First-principles data

Measurements on Ag3Sb (Pmmn) find a standard entropy of 195.9 J/(mol K) (extrapolated from 350–500 K, at 298 K, by a solid-state galvanic cell). Calculations on Ag$_3$Sb (space group Pmmn) with r2SCAN meta-GGA yield a S$_{vib}$ at 50 K of 42.4 J/(mol K), a S$_{vib}$ at 100 K of 96.0 J/(mol K), a S$_{vib}$ at 200 K of 160.8 J/(mol K), a S$_{vib}$ at 298 K of 199.6 J/(mol K), a S$_{vib}$ at 600 K of 268.8 J/(mol K) and a S$_{vib}$ at 1000 K of 319.6 J/(mol K).
Calculations on In$_5$CuS$_8$ (space group C2) with r2SCAN meta-GGA yield a S$_{vib}$ at 50 K of 70 J/(mol K), a S$_{vib}$ at 100 K of 175 J/(mol K), a S$_{vib}$ at 200 K of 346 J/(mol K), a S$_{vib}$ at 298 K of 469 J/(mol K), a S$_{vib}$ at 600 K of 701 J/(mol K) and a S$_{vib}$ at 1000 K of 878 J/(mol K).
With r2SCAN meta-GGA, we obtain for Re$_2$SrBa$_3$O$_9$ (space group P6$_3$/m) a S$_{vib}$ at 50 K of 46 J/(mol K), a S$_{vib}$ at 100 K of 135 J/(mol K), a S$_{vib}$ at 200 K of 286 J/(mol K), a S$_{vib}$ at 298 K of 402 J/(mol K), a S$_{vib}$ at 600 K of 638 J/(mol K) and a S$_{vib}$ at 1000 K of 822 J/(mol K).
With r²SCAN+rVV10, we obtain for ZnAg$_2$SiTe$_4$ (space group I$\bar{4}$2m) a S$_{vib}$ at 50 K of 72.8 J/(mol K), a S$_{vib}$ at 100 K of 157.6 J/(mol K), a S$_{vib}$ at 200 K of 272.8 J/(mol K), a S$_{vib}$ at 298 K of 347.2 J/(mol K), a S$_{vib}$ at 600 K of 483.2 J/(mol K) and a S$_{vib}$ at 1000 K of 584.8 J/(mol K).